When IrAgCu2 (I-4m2, no. 119) is calculated with PBE, the volume is 14.2 Å³ per atom. When Si9C6N4 (Cm) is calculated with PBE, the volume is 10.7 Å³ per atom. When Ti7Ru4Cu4 (I4/mmm) is calculated with r2SCAN, the volume is 14.1 Å³ per atom. We ran r2SCAN on TaNbC2 (P4/mmm) and found that its volume is 11.2 Å³ per atom. In experiments on NaNCO (R3m) at ambient pressure, the volume is 13.93 Å³/atom (diffraction). We ran PW91 on NaNCO (R3m, no. 160) (at 5 GPa) and found that its volume is 12.7 Å³ per atom. We ran r2SCAN+D3(BJ) on defect chalcopyrite HgGa2Te4 and found that its volume is 31.8 Å³ per atom. We ran r2SCAN on ScTa3O6 (P6322, no. 182) and found that its volume is 11.8 Å³ per atom. When Li2Sc4InAl (P4/mmm, no. 123) is calculated with PBE, the volume is 20.8 Å³ per atom. When Hg2InNbF6 (R3, no. 146) is calculated with r2SCAN+rVV10, the volume is 17.6 Å³ per atom. We ran LDA on LiTlGe (F-43m) and found that its volume is 21.2 Å³ per atom. Experimentally, Bi2TeSe2 (R-3m) has a volume of 29.43 Å³/atom (diffraction). When Bi2TeSe2 (R3m, no. 160) is calculated with r2SCAN+rVV10, the volume is 31.0 Å³ per atom. We ran r2SCAN+rVV10 on BeB2O4 (Ibam, no. 72) and found that its volume is 9.7 Å³ per atom. We ran r2SCAN on NaLiBa2F6 (P4/mmm, no. 123) and found that its volume is 13.7 Å³ per atom. We ran r2SCAN+rVV10 on RbIn4Br5 (P4, no. 75) and found that its volume is 31.6 Å³ per atom. As measured, InP3 (R-3m) has a volume of 19.79 Å³/atom (diffraction). We ran r2SCAN on InP3 (R-3m, no. 166) and found that its volume is 20.4 Å³ per atom. In the lab, YCl3 (C2/m) shows a volume of 31.05 Å³/atom (diffraction). We ran r2SCAN+D4 on YCl3 (C2/m, no. 12) and found that its volume is 30.8 Å³ per atom. When SrLa (P4/mmm, no. 123) is calculated with PBEsol, the volume is 41.3 Å³ per atom. When Mg2Rh4TlSn (R-3m, no. 166) is calculated with r2SCAN, the volume is 15.8 Å³ per atom. When LiPb2TcO5 (I4mm, no. 107) is calculated with vdW-DF-cx, the volume is 15.4 Å³ per atom. We ran PET-MAD-S 1.6 (machine-learned potential) on BaSrZn2N2F2 (P21/m, no. 11) (2 + 2 superlattice) and found that its volume is 15.2 Å³ per atom. We ran PBE on Rb4ZnO3 (C2/c, no. 15) and found that its volume is 24.1 Å³ per atom. Experiment gives HIO3 (P212121) a volume of 12.59 Å³/atom (diffraction). We ran r2SCAN+D4 on HIO3 (P212121) and found that its volume is 12.8 Å³ per atom. We ran vdW-DF-cx on TiNbB (P3m1, no. 156) and found that its volume is 14.1 Å³ per atom. We ran r2SCAN+U on VClF2 (P42/mnm, no. 136) and found that its volume is 15.0 Å³ per atom.